Within PBEsol on HSE06 bands+SOC, wurtzite CdSe ([1-100] axis strained uniaxially by -1%) is found to have an orientation-averaged electron mobility at room temperature of 733.7 cm2/V·s, a longitudinal electron mobility (parallel to stress, 300 K) of 733.9 cm2/V·s, an average μe perpendicular to the stress direction at room temperature of 733.6 cm2/V·s, a direction-averaged hole drift mobility at room temperature of 43.28 cm2/V·s, a hole mobility along the stress direction at room temperature of 60.29 cm2/V·s and a 300 K mobility of holes averaged over directions perpendicular to the stress of 34.78 cm2/V·s. Experimentally, unstrained CdSe (P63mc) has an electron mobility of 650 cm²/(V s) (295 K) and a hole mobility of 50 cm²/(V s) (300 K).